| crystal | space group | case | theory | remark | result | experimental value |
|---|---|---|---|---|---|---|
| Y2Pt3Sn5 | Ibam | - | r2SCAN | - | 4d-projected electron count per Y site in the occupied bands 2.1; occupied Y 4d band centre relative to EF -2.68 eV; 5d-projected electron count per Pt site in the occupied bands 9.0; occupied Pt 5d band centre relative to EF -4.21 eV; 5s-projected electron count per Sn site in the occupied bands 1.4; occupied Sn 5s band centre relative to EF -8.25 eV | - |
| C13H11CoNO6 | P-1 | - | r²SCAN+rVV10 | - | 2p-projected electron count per C site in the occupied bands 2.5; centre of gravity of the occupied C 2p states with respect to the top of the valence band -5.68 eV; 2p-projected electron count per O site in the occupied bands 4.8; centre of gravity of the occupied O 2p states with respect to the top of the valence band -4.75 eV | - |
| Rb2AgInCl6 double perovskite | - | - | r²SCAN+rVV10 | - | n-type DOS effective mass 0.30 m0; effective conduction band density of states (300 K) 4.1e+18 per cm³; energy difference between the first and second conduction bands 3.39 eV; hole effective mass mh* 0.79 m0; hole density-of-states effective mass 5.0 m0; effective density of states for holes at room temperature 2.8e+20 per cm³ | - |
| TiNbV | P4/nmm | - | r2SCAN | - | maximum spin moment within an atomic sphere 1.69 μ_B | - |
| ScSnO2 | C2/m | - | HSE06 | - | D(E) averaged from about 0.4 eV below to about 0.4 eV above EF 0.102 states/eV per atom | - |
| BaPdTeO6 | P312 | Ba vacancy (V_Ba), μi fixed by the host's decomposition phases | r²SCAN with HSE06 band edges | - | defect formation energy ΔHD,q (q = +2, EF = EV) 4.96 eV; defect formation energy ΔHD,q (q = -1, EF = EV) 5.96 eV; defect formation energy ΔHD,q (q = -2, EF = EV) 6.90 eV | - |
| ordered Hf0.5Zr1.5Bi | Cmmm | - | r2SCAN | - | imaginary part of the dielectric constant due to interband transitions at 0.5 eV 62; imaginary part of the dielectric constant due to interband transitions at 0.75 eV 44; imaginary part of the dielectric constant due to interband transitions at 1 eV 39; imaginary part of the dielectric constant due to interband transitions at 1.25 eV 30; imaginary part of the dielectric constant due to interband transitions at 1.5 eV 29; imaginary part of the dielectric constant due to interband transitions at 2 eV 20 | - |
| ordered Hf0.5Zr0.5O2 | Pc | La–Ga complex (La_Zr–Ga_Hf), alloy in an ordered configuration | r2SCAN | the host may rearrange around Ga_Hf–La_Zr(0) | metastable trap level Et − Ev (-1/0) 0.75 eV | - |
| Au2O(SeO3)2 | Pba2 | N atom occupying an O lattice site (N_O), 4c site (0.12, 0.62, 0.36), in equilibrium with the host's decomposition products | r²SCAN+rVV10 with HSE06 band edges | - | defect formation energy ΔHD,q (q = +1, EF = EV) 4.05 eV; defect formation energy ΔHD,q (q = 0, EF = EV) 4.43 eV; defect formation energy ΔHD,q (q = -1, EF = EV) 6.42 eV | - |
| Ni2Pt3Ag | P-3m1 | - | r2SCAN | - | computed electronic band gap 0.00 eV | - |
| MgCu2 | Fd-3m | (1 1 1) face, terminated by Mg over Cu | r2SCAN | - | electron work function 3.92 eV | - |
| BaZn2(PO4)2 | P2_1/c | - | r²SCAN with HSE06 band edges | only lower bounds | depth of the n-type pinning level below EC 0.97 eV | - |
| C10H20MnO12 | P-1 | - | r²SCAN with spin–orbit coupling | - | spin contribution to the magnetization 0.16 T | - |
| CdTe (cadmium telluride) | P4_2/mnm | - | HSE06 | - | cell volume per atom 37.3 Å³ per atom | CdTe (F-43m): volume = 34.01 Å³/atom (diffraction) |
| amorphous In92Sn8 oxide | - | - | r²SCAN with HSE06's shift | a learned potential made the glass | n(633 nm) 2.160 | - |
| K2InNpO6 | Fm-3m | - | r2SCAN | - | average Bader volume of K 17.4 Å^3; average Bader volume of In 11.6 Å^3; average Bader volume of Np 12.9 Å^3; average Bader volume of O 14.3 Å^3 | - |